Calculated properties

MgAuGa (space group P6̄2m), (112̄1) face by r²SCAN => surface energy per unit area 0.85 J m⁻²
SbSeI (space group P3m1) by r²SCAN+rVV10 => volume 32.8 Å³/atom [experiment: SbSeI (Pnma): volume = 31.15 Å³/atom (diffraction)]
Sr2NBr (space group R-3m) by r²SCAN with independent particles and HSE06's gap, at long wavelengths => Δn(ω→0) in the IPA 0.023, long-wavelength refractive index (IPA) 2.10
YIn2 (space group Imma) by r²SCAN => formation energy -0.56 eV/atom